According to r2SCAN+rVV10, EuLaSe₂ [#166] has a magnetic moment of 0.00 μB per atom.
At the r²SCAN level, BiTaO4 [Pnna] shows a compliances at 0 K (S11) of 5.95 1/TPa, a compliances at 0 K (S22) of 6.17 1/TPa, a compliances at 0 K (S33) of 8.31 1/TPa, a compliances at 0 K (S12) of -0.51 1/TPa, a compliances at 0 K (S13) of -2.61 1/TPa and a compliances at 0 K (S23) of -2.26 1/TPa.
At the r2SCAN+rVV10 level, a random alloy of Pb₀.₀₅₇Zn₀.₉₄₃Te [#216] shows a mean nearest neighbour distances (Zn–Te) of 2.64 Å and a mean nearest neighbour distances (Pb–Te) of 3.05 Å.
According to r2SCAN shifted to the HSE06 gap, UScS₃ [#63] has a calculated onset above band gap of 0.06 eV, an onset of direct absorption at 10 per μm of 0.32 eV, a direct absorption at 589 nm of 9.5 per μm and an efficiency of an ideal solar cell 0.5 μm thick by direct absorption of 0.6 %.
At the GGA-PBEsol level, CuRb₂Cl₄ [#64] shows a lattice constant a of 15.523 Å, a lattice constant b of 7.024 Å and a lattice constant c of 7.025 Å. Experiment gives it a = 15.534, b = 7.197, c = 7.187 Å (diffraction, on the paper's own axes).
According to r²SCAN, CsCl-type CdEr has an interband ε2 (3 eV) of 11 and an interband ε2 (5 eV) of 3.9.
According to r2SCAN shifted to the HSE06 gap, NpCa₃N₄ [#139] has a calculated onset above band gap of 0.42 eV, an onset of direct absorption at 10 per μm of 3.30 eV, a direct absorption at 589 nm of 0.00 per μm and an efficiency of an ideal solar cell 0.5 μm thick by direct absorption of 3.6 %.
At the r²SCAN level, KTl2In3F12 [R-3m] shows a formation energy of -2.66 eV per atom.